Calculations on a (001)-oriented surface of lacunar spinel V₄GeSe₈ (film 10.0 angstroms in thickness) with BLYP yield an E_vac − EF of 4.49 eV.

Calculations on tetragonal Ni₁₄GaSb [P4/mmm, #123] with r²SCAN yield a net magnetization of 0.49 μ_B/atom.

With r²SCAN, we obtain for a (110)-oriented surface of tetragonal Zr₄Co₄Ge₇ [I4/mmm, #139] (outermost layer a half-occupied layer of Ge, subsurface Ge and, on the other side, outermost layer a half-occupied layer of Ge, subsurface 2 Ge and Zr) an averaged surface energy E_surf of 1.72 J/m2 and a half the trace of the mean surface stress tensor (tensile positive) of 1.6 N/m.

Calculations on cubic Ba₃GeS₅ [P4̄3m, #215] with HSE yield an orientationally averaged effective hole mass (harmonic average) of 0.972 m0.

With r²SCAN, we obtain for CdZn7O8 [P3m1] a lowest zone-center optical phonon frequency (negative if imaginary) of 29.19 cm^-1, a directionally averaged lattice thermal conductivity κL at room temperature of 15.75 W/m-K, a κL (⊥ c, 300 K) of 19.63 W/m-K, a κL along the c axis at room temperature of 7.996 W/m-K and an orientation-averaged phonon thermal conductivity at room temperature for isotopically pure material of 16.96 W/m-K.

Calculations on a F substitutional on Se in chalcopyrite silver indium selenide with HSE (remark: further charges may be stable) yield a (+/0) defect level above the top of the valence band of 0.92 eV and a (+/0) defect level below the bottom of the conduction band of 0.01 eV.

Calculations on hexagonal indium(I) chloride (InCl) [P6₃/mmc, #194] with WC yield a lowest zone-center optical phonon frequency (negative if imaginary) of -60.82 cm^-1.

With r²SCAN, we obtain for orthorhombic BaCuF₅ [Immm, #71] a high-frequency edge of the phonon DOS of 681 cm^-1, a highest longitudinal-optic mode frequency at the Brillouin zone centre of 678 cm^-1, an average phonon frequency ⟨ω⟩ of 258 cm^-1, a ΘD from the first moment of the phonon DOS of 495 K, a maximum phonon gap width Δω_max of 100 cm^-1 and a zero-point energy of 47.9 meV per atom.

Calculations on orthorhombic La₄Ni₃Ru [Pmm2, #25] with r²SCAN yield a modulus of rigidity (G) of 9.2 GPa, an elastic modulus (E) of 26.2 GPa, a Poisson's ratio of 0.42, a volumetric mass density of 7.57 g/cm³, an incompressibility K of 49.6 GPa and an AU of 6.3.

Calculations on Fe2GeO4 [Fd-3m] with G0W0@HSE06 yield a minimum spin-conserving direct band gap (HSE06+G0W0) of 2.57 eV, a CBM exchange splitting (G0W0, HSE06 starting point) of 0.00 eV, a HSE06+G0W0 band gap of 2.55 eV and a valence band edge spin splitting (HSE06+G0W0) of 0.00 eV. In the lab, it shows an optical gap of 2.3 eV (spinel, single crystal, approximate, optical absorption edge).

With r2SCAN+rVV10, we obtain for hexagonal Nb₃Se₄(101̄0)/TaN(101̄0) (P6̄m2) a W_sep of 1.48 J/m2, a minimum distance across the interface d_min of 2.04 Å and a contact potential difference of -1.85 eV.

Calculations on B2 NiMn (ε_biax = -0.5% in the (001) plane) with MACE-MPA-0 (machine-learned potential) yield a volume per atom of 12.6 Å3/atom. Experiment gives unstrained NiMn (Pm-3m) a volume of 13.23 Å³/atom (diffraction).

Calculations on trigonal Ga₅AlP₅As [P3m1, #156] with MS0 yield an E_form of -0.46 eV atom⁻¹.

With AM05, we obtain for cubic TiOsCoGa [F4̄3m, #216] a volume per atom of 13.0 Å3/atom.

With r2SCAN+U, we obtain for triclinic Rb₇GdFe₆O₂(PO₄)₈ [P1̄, #2] an avg. Bader vol. (Rb) of 27.0 Å^3, an avg. Bader vol. (Gd) of 14.8 Å^3, an avg. Bader vol. (Fe) of 8.3 Å^3, an avg. Bader vol. (P) of 2.8 Å^3 and an avg. Bader vol. (O) of 16.1 Å^3.

With r²SCAN, we obtain for LaMoO5 [P21/c] a hull distance of 59 meV per atom, an E_coh of 6.03 eV atom⁻¹ and a volumetric mass density of 4.56 g/cm³.

Calculations on tetragonal CaIr₄Sn₆ [I4̄2m, #121] with r²SCAN yield a calcium 3d density of states at the Fermi energy per eV per calcium atom of 0.10, an iridium 5d density of states at the Fermi energy per eV per iridium atom of 0.18, a tin 5s density of states at the Fermi energy per eV per tin atom of 0.020 and a tin 5p density of states at the Fermi energy per eV per tin atom of 0.17.

Calculations on orthorhombic Dy₃Zn₁₁ [Immm, #71] with r²SCAN yield an elastic stiffness constant C44 of 57.2 GPa, an elastic stiffness constant C55 of 39.9 GPa and an elastic stiffness constant C66 of 58.4 GPa.

Calculations on Mg3Nb6O11 [P-3m1] with an optimally tuned hybrid (PBE-based, with a spin-orbit correction) yield a calculated direct–fundamental bandgap difference (optimally tuned hybrid functional) of 0.51 eV.

With HSE06 + SOC, we obtain for the AlAs–In₀.₁₈₇₅Al₀.₈₁₂₅As₀.₆₂₅Sb₀.₃₇₅ heterointerface on AlAs₀.₈₁₂₅Sb₀.₁₈₇₅(001) an Ec(In₀.₁₈₇₅Al₀.₈₁₂₅As₀.₆₂₅Sb₀.₃₇₅) - Ec(AlAs) of 0.184 eV, an Ev(AlAs) - Ev(In₀.₁₈₇₅Al₀.₈₁₂₅As₀.₆₂₅Sb₀.₃₇₅) of -0.735 eV, a calculated bandgap of AlAs of 1.84 eV and a calculated bandgap of In₀.₁₈₇₅Al₀.₈₁₂₅As₀.₆₂₅Sb₀.₃₇₅ of 1.29 eV.

With r²SCAN, we obtain for a (201̄)-oriented surface of monoclinic Bi₅Zr₂O₁₂ [C2/m, #12] (outermost layer a half-occupied layer of Bi, subsurface Bi and 2 O) a surface formation energy of 0.51 J/m2.

With r²SCAN, we obtain for hexagonal Cu₂ZrIn [P6₃/mmc, #194] a Cu 3d electron count per atom (filled states) of 9.7, an EF-referenced center of mass of the occupied Cu 3d partial DOS of -3.48 eV, a Zr 4d electron count per atom (filled states) of 3.2, an EF-referenced center of mass of the occupied Zr 4d partial DOS of -2.25 eV, an In 5s electron count per atom (filled states) of 1.2 and an EF-referenced center of mass of the occupied In 5s partial DOS of -6.46 eV.

With SevenNet-0+D3(BJ) (machine-learned potential), we obtain for monoclinic YScGe₂O₇ [C2, #5] an E_form of -2.68 eV atom⁻¹.

Calculations on a K vacancy in moskvinite-(Y) (KNa₂YSi₆O₁₅) with r2SCAN with HSE06 band edges (remark: further charges may be stable) yield a zero-phonon line (ZPL) for electron capture at q = 0 of 4.88 eV, a reorganization energy for electron capture by the q = 0 defect of 1.55 eV, an average phonon energy ⟨ħω⟩ for electron trapping at a defect of charge 0 of 79 meV, a lower bound on the HR factor for electron capture at charge 0 of 19.5, a classical NMP barrier (e⁻ capture, initial charge state 0) of 1.80 eV and a luminescence peak if a centre of charge 0 captures an electron radiatively of 3.34 eV.